Computed values

AlB2-type ZrB2, P = 2.5 GPa by DFT (PBEsol) → bulk modulus 260 GPa [experimental value: ZrB2 (P6/mmm) at ambient pressure: bulk modulus = 218 GPa]
Mo2CSi (P-6m2) by PET-OMAD-S (machine-learned potential) → bulk modulus 254 GPa
SrBe3O4 (P-62c), no spin by DFT (PBE) → bulk modulus 136 GPa
4H diamond (C) by DFT (PBEsol) → bulk modulus 452 GPa [experimental value: C (diamond, Fd-3m): bulk modulus = 442 GPa (ultrasonic measurement)]
TiS2 (I41/amd) by DFT (PBEsol) → bulk modulus 58 GPa [experimental value: TiS2 (P-3m1): bulk modulus = 45.9 GPa (by x-ray diffraction under pressure)]
In2Ga5As7 (Cm), ordered, space group Cm, 48% unlike pairs by PET-MAD-S 1.6 (machine-learned potential) → bulk modulus 60 GPa
TaNbC (P3m1) by DFT (r2SCAN) → bulk modulus 253 GPa
K2NbSbO6 (Fm-3m) by DFT (PBE) → bulk modulus 160 GPa
YP (Fm-3m) by DFT (PBEsol) → bulk modulus 92 GPa
ZrTa2C3 (Immm) by PET-OMAD-S (machine-learned potential) → bulk modulus 277 GPa
MgVH4 (R-3m) by DFT (PBE) → bulk modulus 89 GPa
Sc2PC2 (I4/mmm) by DFT (PBEsol) → bulk modulus 154 GPa
GdMn3B2 (P6/mmm) by DFT (r2SCAN) → bulk modulus 106 GPa
Sc4SN3 (Pm-3m) by DFT (PBE) → bulk modulus 163 GPa
ordered K0.25Na0.75Br (Pm-3m) by PET-OMAD-S (machine-learned potential) → bulk modulus 20 GPa
BaRh2Sn2 (I4/mmm), spin polarisation off by DFT (r2SCAN) → bulk modulus 66 GPa
TlMn3O6 (C2/m) by r²SCAN+rVV10 → bulk modulus 96 GPa
cristobalite-type BPO4 by DFT (PBEsol) → bulk modulus 56 GPa [experimental value: bulk modulus = 56 GPa (powder, high-pressure X-ray diffraction)]
AlMoO4 (C2/m) by r²SCAN+U → bulk modulus 256 GPa
Sc3PbC (Pm-3m) by DFT (r2SCAN) → bulk modulus 103 GPa
ordered Mg2Si0.25Ge0.75 (Pm-3m) by DFT (PBEsol) → bulk modulus 54 GPa